Computed values

Crystal; Symmetry; System; Functional; Electronic heat capacity coefficient γ [mJ/(mol K²)]; lab value
orthorhombic Co4Ge2HfSi2Ta2; Immm; -; PBEsol+DMFT; 12.35; -
Hf2CoNi6; -; (001) film, about 12 Å thick (on the ordered crystal's own axes); PBEsol+DMFT; 38.718; -
tetragonal Au4Pd3; I4/mmm; -; PBEsol+DMFT; 5.194; -
tetragonal BFe2; I4/mcm; -; PBEsol+DMFT; 35.49; Sommerfeld coefficient 10.641 mJ/(mol K²)
hexagonal S2Te2TiW; P-6m2; uniaxial [11-20] strain of -2%; PBEsol+DMFT; 5.760; -
Cu4Se3; I41/amd; -; PBEsol+DMFT; 10.745; -
hexagonal InNi3; P63/mmc; -; PBEsol+DMFT; 25.104; Sommerfeld coefficient 51.6 mJ/(mol K²) (with the phonons' share taken from Ni₃Sn, at a low temperature, from the heat capacity, on a sintered polycrystal)
monoclinic Mg2NbO3; C2/m; lattice parameters set to Mg2VO3 values; PBEsol+DMFT; 2.892; -
cubic AgAlPtRh; F-43m; -; PBEsol+DMFT; 5.492; -
hexagonal CoNi7; P-6m2; -; PBEsol+DMFT; 176.24; -
HfCo4Pt; F-43m; -; PBEsol+DMFT; 91.20; -
Zr2MnIr2NiAl2; P-4m2; -; PBEsol+DMFT; 16.720; -
tetragonal ordered TiGe0.5Si1.5; P4/mmm; lattice parameters set to W2GeSi3 values; PBEsol+DMFT; 5.850; -
cubic ordered CoGa0.5Al0.5; Fm-3m; -; PBEsol+DMFT; 2.686; -
tetragonal FeP; I41md; -; PBEsol+DMFT; 11.612; -
monoclinic NbNi; P21/m; lattice parameters set to NiHf values; PBEsol+DMFT; 6.326; -
AsBaPd; -; (11-20)-oriented slab, ca. 9 Å thick; PBEsol+DMFT; 4.251; -
monoclinic CuNiPt10; P2/m; -; PBEsol+DMFT; 44.89; -
monoclinic CGaMnSc2; C2/m; -; PBEsol+DMFT; 6.230; -
cubic CuNb3; Pm-3n; -; PBEsol+DMFT; 16.584; -
tetragonal GeNiZr4; I422; -; PBEsol+DMFT; 16.866; -
tetragonal Hf2MnRh; P4/mmm; (110) face, 8.9 Å thick film; PBEsol+DMFT; 45.68; -
monoclinic LiO3Ru; P21/m; -; PBEsol+DMFT; 9.875; -
HfVS2Te2; P-6m2; -; PBEsol+DMFT; 21.000; -
VCuAs; P4/nmm; -; PBEsol+DMFT; 5.940; -
orthorhombic Ni3Rh2; Immm; -; PBEsol+DMFT; 36.825; -
NbSnS2Se2; P-3m1; -0.5% biaxial strain in the (0001) plane; PBEsol+DMFT; 6.558; -
Pd; Fm-3m; -0.75% biaxial strain in the (111) plane; PBEsol+DMFT; 6.566; unstrained Pd (Fm-3m): Sommerfeld coefficient 9.42 mJ/(mol K²) (low-temperature calorimetry)
NbMoW5; Cm; -1.5% biaxial strain in the (001) plane; PBEsol+DMFT; 5.950; -
pyrite-type FeTe2; -; -; PBEsol+DMFT; 1.497; -
rhombohedral Pd6Se; R-3m; -; PBEsol+DMFT; 17.584; -
tetragonal Cr5Ir; P4/mmm; at a pressure of 4 GPa; PBEsol+DMFT; 18.984; -